DFT results

chalcopyrite cadmium silicon diphosphide, cadmium-on-phosphorus antisite (Cd_{P}) by DD-RSH-CAM (remark: further charges may be stable) => ZPL (h⁺ capture at q = 0) 1.36 eV, reorganisation energy λ for hole capture by a centre of charge 0 0.23 eV, mean phonon energy of the q → q + 1 hole-capture transition with q = 0 28 meV, lower limit of the Huang-Rhys parameter for hole capture at q = 0 8.2, classical nonradiative hole-trapping barrier (defect charge 0 before capture) 1.41 eV, PL band maximum ħω_max for radiative capture of a VBM hole in charge state 0 1.14 eV
InGaZnO4 (space group P2/m), Sn on Ga's site next to a vacancy of In, an ordered alloy by r²SCAN (remark: Sn_Ga–v_In(0) can rearrange into a lower defect; Sn_Ga–v_In(-1) can rearrange into a lower defect; Sn_Ga–v_In can rearrange into a lower defect) => metastable ε(−/0) − Ev 0.21 eV
Ba2NI (space group R-3m, rhombohedral) by r²SCAN => a-axis length 4.206 Å, cell length c 24.98 Å, D_calc 5.409 g/cm^3, mean nearest-neighbour (NN) spacing 3.030 Å
amorphous HfO2 with a crystalline Hf3TaN4 metal gate, with 4.5 O/nm² at the interface by r²SCAN (remark: a learned potential made the glass; this method failed its lab check) => eWF 3.916 eV
YTaAl4 (space group F-43m, cubic), in the unit cell of ScTaAl4 by PBEsol => mean density of states in a window of roughly ±0.2 eV centred on EF 0.310 states/eV per atom
orthorhombic Ga2Se3 (space group Imm2) by r2SCAN+rVV10 => electric field gradient Vzz at Ga -5.13 ×10²¹ V/m², Ga quadrupolar asymmetry parameter ηQ 0.01, magnitude of the Ga quadrupole coupling constant 21.2 MHz, highest-frequency Ga NQR line 10.6 MHz
Ti2Co2CuAl5 (space group P4/mbm, tetragonal) by r²SCAN => bandwidth of hyperbolic dispersion 0.00 eV, interband ε2 averaged over 800–2500 nm 46
CaBi2S4 (space group R-3m), sheet, 1 layer by SevenNet-0+D3(BJ) (machine-learned potential) => energy of cleavage 0.34 J m⁻²
CaBiO3 (space group R3, rhombohedral) by r2SCAN shifted to the HSE06 gap => energy at which direct absorption first reaches 1 per micrometre 3.26 eV, calculated absorption onset relative to the band gap 0.18 eV, energy at which direct absorption first reaches 10 per micrometre 3.26 eV, α at 589 nm (direct transitions only) 0.00 per μm, ideal solar cell efficiency η (thickness L = 0.5 μm, direct absorption) 2.0 %
Ba2WO5 (space group P4mm, tetragonal) by a fit to the RPA's screening (on r2SCAN's bands) => range-separation parameter 1.34 Å⁻¹
YSnF7 (space group P21/c), (100) surface, ending in F over F, from the bulk band edges by HSE06 => E_vac − E_VBM 12.23 eV
SrSiN2 (space group P21/c, monoclinic), (110) surface plane, terminated by N over Si, N and Sr, from the bulk band edges by HSE06 => surface electron affinity χ 0.76 eV
BaCu2SnSe4 (barium copper tin selenide) (space group Ama2, orthorhombic) by r2SCAN + SOC (remark: The undoped crystal's own electrons and holes change the coefficient by 10 μV/K or more up to 10¹⁹ per cm³ at 900 K, and the second set's often at heavier doping and lower temperature too. Those values, of which some even have their sign reversed, hang on the gap, and on giving electrons and holes the same relaxation time. r2SCAN usually makes a gap too narrow) => undoped conductivity σ along lattice vector a divided by scattering time τ at 600 K 0.0033 ×10¹⁸ per Ω m s, undoped conductivity σ along lattice vector a divided by scattering time τ at 900 K 0.078 ×10¹⁸ per Ω m s, intrinsic electrical conductivity in the b direction divided by the relaxation time at 600 K 0.0016 ×10¹⁸ per Ω m s, intrinsic electrical conductivity in the b direction divided by the relaxation time at 900 K 0.031 ×10¹⁸ per Ω m s, intrinsic electrical conductivity in the c direction divided by the relaxation time at 600 K 0.0043 ×10¹⁸ per Ω m s, intrinsic electrical conductivity in the c direction divided by the relaxation time at 900 K 0.095 ×10¹⁸ per Ω m s
cubic lanthanum aluminium oxide (space group Pm-3m, cubic) by HSE06 => calculated Eg 4.86 eV; vs measured: LaAlO3 (amorphous): band gap 5.6 eV
R-3m RbErO2(10-14) on I41/amd TiO2(101) by r2SCAN+rVV10 with HSE06 band edges (remark: 4f levels left out) => valence band offset ΔEv (positive if lower in TiO2) 1.72 eV, conduction band offset ΔEc (positive if lower in TiO2) 3.22 eV
CaMnMo2O8 (space group I-4m2) by r2SCAN+U shifted to the HSE06 gap => refractive index for 589 nm light polarised normal to the c axis 2.02, refractive index n in the crystallographic c direction at λ = 589 nm 2.11
MnCoGe (space group Ima2) by r²SCAN => modulus of rigidity (G) 69 GPa, Young's modulus (Y) 179 GPa
columbite-type magnesium metavanadate (space group Pbcn, orthorhombic), nitrogen substituting for oxygen (N_{O}), defect on 8d at 0.25, 0.36, 0.4, under the growth conditions where it forms most easily by r2SCAN with HSE06 band edges (remark: further charges may be stable) => defect formation energy with EF halfway between the VBM and CBM 4.01 eV
Sr(OH)2 (strontium dihydroxide) (space group Pnma, orthorhombic), thulium substituting for strontium (Tm_{Sr}) by r2SCAN with HSE06 band edges (remark: further charges may be stable) => ZPL (h⁺ capture at q = -1) 5.66 eV, reorganisation energy λ for hole capture by a centre of charge -1 0.74 eV, mean phonon energy of the q → q + 1 hole-capture transition with q = -1 178 meV, classical nonradiative hole-trapping barrier (defect charge -1 before capture) 8.21 eV, PL band maximum ħω_max for radiative capture of a VBM hole in charge state -1 4.92 eV
La2Ni4CuGa3 (space group P-4m2) by r²SCAN => absorption cross section per particle volume (C_abs/V) for a small sphere immersed in water, 400 to 700 nm 20 μm²/μm³, absorption cross section per particle volume (C_abs/V) for a small sphere immersed in water, 700 to 1350 nm 5.5 μm²/μm³
NpRu2Si2 (space group I4/mmm, tetragonal) by r²SCAN => max. atomic moment 3.62 μB, μ_0M_s 0.00 T, magnitude of the spin polarization at the Fermi level 0.00 %, FM stabilisation energy against the most favourable competing order -95 meV per magnetic atom; vs measured: ordered moment 1.5 μB (for Np)
TaAu5 (space group C2/m, monoclinic), (001) plane strained biaxially by +3%, remaining dimensions unchanged by PBEsol => softest optical mode frequency at q = 0 (negative if unstable) 32.34 cm⁻¹
TiMo2CN2 (space group P3m1, trigonal) by PBEsol+DMFT => max. long-lived d moment (PM state) 0.154 μB, largest instantaneous d-shell magnetic moment 1.689 μB, effective mass enhancement 1.155
Ba2PdGe (space group P21/m) by PBEsol => total magnetic moment per atom 0.00 μB/atom
ZnInGaSe2S2 (space group P1, triclinic) by r²SCAN => gallium 4s band centre (filled states only, valence band top at zero) -7.21 eV, Ga 4p orbital occupancy per atom 1.7, Se 4p orbital occupancy per atom 4.6, selenium 4p band centre (filled states only, valence band top at zero) -1.99 eV, S 3p orbital occupancy per atom 4.8, sulfur 3p band centre (filled states only, valence band top at zero) -2.37 eV
non-crystalline Sb-Se-As (36 at.% Se and 28 at.% As, balance Sb) by r2SCAN+rVV10 (remark: a learned potential made the glass; this method failed its lab check; its conductivities tend to be low) => Allen–Feldman thermal conductivity κAF at T = 600 K 0.168 W/m-K
BaTa4O6 (space group P4/mmm) by LAK => calculated Eg 0.00 eV
ordered TiGe0.5Si0.5 (space group Amm2, orthorhombic) by r²SCAN => ωp (E ∥ a) 2.8 eV, ħω_p,b 2.5 eV, ħω_p,c 2.5 eV
TiTa (space group P4/nmm, tetragonal) by r²SCAN => orbital-resolved DOS at EF for Ti 3d (eV⁻¹ per Ti atom) 1.16, orbital-resolved DOS at EF for Ta 5d (eV⁻¹ per Ta atom) 0.90
Y2CoGa8 (space group P4/mmm, tetragonal), (100) surface plane, terminated by Y2CoGa3 over 5 Ga and, on the other side, terminated by 5 Ga over Y2CoGa3 by r²SCAN => average surface energy of the two slab faces 1.06 J m⁻², directionally averaged mean tensile surface stress f 2.0 N/m
VRu3Si (space group Cmcm, orthorhombic) by r²SCAN => interband part of Im ε(ω) at a photon energy of 0.5 eV 34, interband part of Im ε(ω) at a photon energy of 0.75 eV 43, interband part of Im ε(ω) at a photon energy of 1 eV 38, interband part of Im ε(ω) at a photon energy of 1.25 eV 35, interband part of Im ε(ω) at a photon energy of 1.5 eV 40, interband part of Im ε(ω) at a photon energy of 2 eV 37
C6Cl2N4S2 (space group P21/c, monoclinic), at 6 gigapascals by HSE06+D3 => a-axis length 3.425 Å, unit cell dimension b 7.193 Å, cell length c 14.73 Å, D_calc 2.462 g/cm^3, mean nearest-neighbour (NN) spacing 1.428 Å